Computed values

formula  space group  system  theory  cell volume per atom [Å³/atom]  experimental value
Zn3MgTe4  I-42m, No. 121  -  DFT-PBEsol  29.3  -
LiNiAlO3  P3112  -  r2SCAN+U  8.3  -
AlB2 (aluminium diboride)  P6/mmm, No. 191  -  SevenNet-0 (machine-learned potential)  8.6  -
Sr5CaN2Bi2  I4/mmm, No. 139  -  DFT-PBEsol  26.9  -
CuK3C4  Ibam, No. 72  -  DFT-r2SCAN  23.7  -
anatase-type ZrO2  I41/amd  -  DFT-r2SCAN  14.4  ZrO2 (P21/c): volume = 11.72 Å³/atom (diffraction)
Cd5Mg4Ca2  Ibam, No. 72  -  DFT-r2SCAN  24.1  -
alpha-aluminium trifluoride  -  at 2.5 GPa  DFT-PBEsol  10.4  AlF3 (R-3c) at ambient pressure: volume = 10.92 Å³/atom (diffraction)